First-principles data

When BaSr2LaSe4 (barium strontium lanthanum selenide) (P2/m, monoclinic) is calculated with r²SCAN+rVV10, the imaginary dielectric function ε2 (interband only) at 3 eV is 0.21 and the imaginary dielectric function ε2 (interband only) at 5 eV is 5.5. When PtAg (P-3m1) is calculated with PET-OMat-S (machine-learned potential), the enthalpy of formation is 0.00 eV per atom. We ran HSE06+D3, of the electrons alone, at long wavelengths on Bi2S3 (bismuth sulfide) (Pnma, orthorhombic) and found that its n_max − n_min is 0.425 and its optical refractive index is 3.490. We ran HSE06+D3 on C2H6N4O2 (P21/c, monoclinic) and found that its cell volume per atom is 8.3 Å3/atom. Experiment gives it a volume of 8.57 Å³/atom (296 K, diffraction). When Fr2AgGaF6 (francium silver gallium fluoride) (Fm-3m, cubic) is calculated with r²SCAN+D3(BJ)-ATM, the enthalpy of formation is -2.68 eV per atom. We ran r²SCAN on ScHf3S6 (scandium hafnium sulfide) (C2/m, monoclinic) and found that its density of states at the Fermi energy including spin-orbit interaction is 0.47 per eV per atom and its cohesion energy calculated with SO coupling is 5.83 eV per atom. We ran r²SCAN on CeMgTcN3 (P21/m) and found that its hole mass along the b-axis is 1.0 m_0, its hole mass 19° off the c-axis is 4.0 m_0 and its mh at 19° to the (100) plane normal is 6.2 m_0. When Hf3Au5 (P4/mmm) is calculated with r²SCAN, the enthalpy of formation is -0.56 eV per atom. We ran r²SCAN+rVV10 on Cu2Te (Cmcm) and found that its enthalpy of formation is 0.03 eV per atom. Experimentally, Cu2Te (phase not stated) has a formation enthalpy of -10 kcal/mol (298 K). We ran r²SCAN+rVV10 on Cs2Rb2CdP2 (cesium rubidium cadmium phosphide) (R-3m, rhombohedral) and found that its cell volume per atom is 41.8 Å3/atom. We ran r²SCAN on RbLiOs2O8 (rubidium lithium osmium oxide) (C2/m, monoclinic) and found that its Os-site μ_spin magnitude (incl. SOC) is 0.28 μ_B. We ran HSE06 on the (110) surface of BeCN2 (I-42d) (13.6 Å film) and found that its calculated min. direct gap is 5.744 eV.